Computed values

Formula, Space group, Case, Method, Remark, Result, experiment
NiO(100)/ZnAl2Te4(100), -, -, r2SCAN+rVV10, -, ideal work of separation (W_sep) 0.28 J/m²; shortest film–substrate distance 2.95 Å; interface dipole 0.30 eV, -
β-GaSe, P63/mmc, -, r2SCAN+rVV10, -, mean Ga on-site force constant 152 N/m; mean Se on-site force constant 134 N/m, -
Cu2NiMn, I4/mmm, on the lattice of MnPtCu2, DFT (PBEsol), -, lowest optical phonon frequency at Γ (imaginary shown as negative) 148.1 1/cm, -
CaCuGeO4·H2O, P2_1/c, -, r2SCAN meta-GGA, -, c_v at 298 K 0.625 J g⁻¹ K⁻¹, -
As2SeS2, P2_1/c, -, r2SCAN+rVV10, -, hull distance 20 meV per atom; atomisation energy per atom 3.15 eV per atom; density 4.04 g/cm3, -
In4Au5Ni, C2/m, -, r2SCAN meta-GGA, -, worst-axis resistivity scaling figure of merit ρ_0 × λ 17.0 ×10⁻¹⁶ Ω m², -
C20H23N3O7, P1, -, r2SCAN with spin–orbit coupling, -, spin splitting ΔE_VB 0.00 meV; conduction-electron spin splitting 0.00 meV, -
C6H4HgN4S2, C2/c, -, r2SCAN+rVV10, -, one-dimensional rms displacement of Hg atoms at 0 K 0.044 Å; one-dimensional rms displacement of C atoms at 0 K 0.073 Å; one-dimensional rms displacement of N atoms at 0 K 0.077 Å; one-dimensional rms displacement of H atoms at 0 K 0.145 Å; one-dimensional rms displacement of S atoms at 0 K 0.068 Å, -
Cr5B3, I4/mcm, -, r2SCAN meta-GGA, -, slope of ω(P) for the highest-energy phonon 3.1 cm-1/GPa; Grueneisen coefficient of the highest-lying vibrational mode 1.26; smallest Gruneisen parameter of phonon modes at 50 cm-1 and above 1.0; modulus of volume elasticity 310 GPa, -
EuCsS2, R-3m, -, r2SCAN+rVV10, -, V/N 30.3 Å^3/atom, -
CaIrZnSn, Cmc21, -, r2SCAN meta-GGA, -, Ca-site V_zz -3.46 ×10²¹ V/m²; electric field gradient asymmetry η at the calcium nucleus 0.92; Ca quadrupolar coupling constant C_Q (absolute value) 3.41 MHz; position of the highest-frequency peak in the calcium NQR spectrum 0.664 MHz; Zn-site V_zz 4.78 ×10²¹ V/m²; electric field gradient asymmetry η at the zinc nucleus 0.07, -
Cu2Sb, P4/nmm, "(001) surface, ending in Sb over Cu", r2SCAN meta-GGA, -, vacuum work function 4.57 eV, -
GaSc3B4, Pmmm, -, r2SCAN meta-GGA, -, Im ε_inter at ħω = 0.5 eV 43; Im ε_inter at ħω = 0.75 eV 25; Im ε_inter at ħω = 1 eV 21; Im ε_inter at ħω = 1.25 eV 20; Im ε_inter at ħω = 1.5 eV 15; Im ε_inter at ħω = 2 eV 11, -
AlB2As2Sb, P3m1, -, HSE06 hybrid DFT, -, lattice constant a 6.393 Å; length of lattice vector b 3.691 Å; unit-cell edge length c 9.216 Å; density 4.890 g/cm3; average nearest-neighbor distance 2.204 Å; mean nearest-neighbor distance d_NN(As) 2.153 Å, -
SnAg2Te3, Cc, "point defect Sn_i^{0}, 36-atom cell", r2SCANh, -, computed largest energy gap near the Fermi level 0.750 eV; computed E_gap (HOMO-LUMO) 0.750 eV, undoped SnAg2Te3 (phase not stated): band gap 0.08 eV (electrical)
In3CrO6, P21/c, -, r2SCAN+U, -, hull distance 79 meV per atom; density 7.14 g/cm3, -
ordered Ga0.8Al0.2N, I-4, -, PET-OMAD-S (machine-learned potential), -, V/N 11.2 Å^3/atom, -
Sr3Ga5, Cmcm, -, r2SCAN meta-GGA, -, worst-axis resistivity scaling figure of merit ρ_0 × λ 72.2 ×10⁻¹⁶ Ω m², -
AgLaSeS, R-3m, -, r2SCAN+rVV10 shifted to the HSE06 gap, -, zero-frequency electronic refractive index 2.65; high-frequency dielectric constant 7.00; RI at 589 nm 2.89; Δn (long-wavelength limit) 0.038; birefringence Δn at 589 nm 0.060; threshold energy for direct absorption of 1 per micrometer 2.65 eV, -
V2O5, Pnma, -, HSE06 hybrid DFT, -, V/N 15.3 Å^3/atom, V2O5 (Pmmn): volume 12.91 Å³/atom (diffraction)
Nb4Mo3Ni2, P-3m1, -0.75% uniaxial strain along [1-100], optB86b-vdW, -, electronic DOS in a window of about ±0.2 eV centered on the Fermi energy 1.127 states/eV per atom, -
SnB4S7, Pmn21, -, r2SCAN meta-GGA, -, computed energy band gap 2.50 eV, -
Yb2Si5N8, Pmn2_1, -, r2SCAN meta-GGA, -, magnetic moment per atom 0.00 μB per atom, -
K2MgH4, I4/mmm, -, r2SCAN meta-GGA, -, vibrational contribution to the free energy at 50 K 99 meV per atom; vibrational contribution to the free energy at 100 K 97 meV per atom; vibrational contribution to the free energy at 200 K 89 meV per atom; vibrational contribution to the free energy at 298 K 74 meV per atom; vibrational contribution to the free energy at 600 K 0.0 meV per atom; vibrational contribution to the free energy at 1000 K -148 meV per atom, -
ThCr2Si2-type Co2TlS2, -, -, r2SCAN meta-GGA, -, shear modulus 26.2 GPa; Young's modulus E 67.6 GPa; Poisson's ratio 0.29; density 6.81 g/cm3; bulk modulus 53.2 GPa; Ranganathan–Ostoja-Starzewski anisotropy index 0.44, -
PuAl3, Pm-3m, "+4.5% biaxial strain in the (001) plane, other dimensions held", DFT-LDA, -, magnetic moment per atom 0.00 μB per atom, -
SrMnO3, Pm-3m, -, r2SCAN meta-GGA, -, bulk modulus B 193 GPa, "SrMnO3 (4-layer polytype, P63/mmc): bulk modulus 136 GPa (powder, compression in nitrogen medium to 40 GPa)"
YbS2Cl2, P-1, -, r2SCAN+rVV10, -, V/N 24.4 Å^3/atom, -
Sm2BaS4, Pnma, -, HSE06 hybrid DFT, 4f levels left out, computed smallest valence-to-conduction band separation at the same k-point 2.55 eV, -
MnAu5Al2, Pbam, -, r2SCAN meta-GGA, -, formation energy from the elements -0.28 eV per atom, -
Zn2Au5Ca, Immm, -, r2SCAN meta-GGA, -, Im ε_inter at ħω = 3 eV 5.4; Im ε_inter at ħω = 5 eV 4.8, -
Zr3Gd4O12, P-1, -, r2SCAN meta-GGA, -, percent a-axis strain at 1% volumetric strain 0.27; percent change in lattice parameter b per 1% change in volume 0.29; percent change in lattice parameter c per 1% change in volume 0.44, -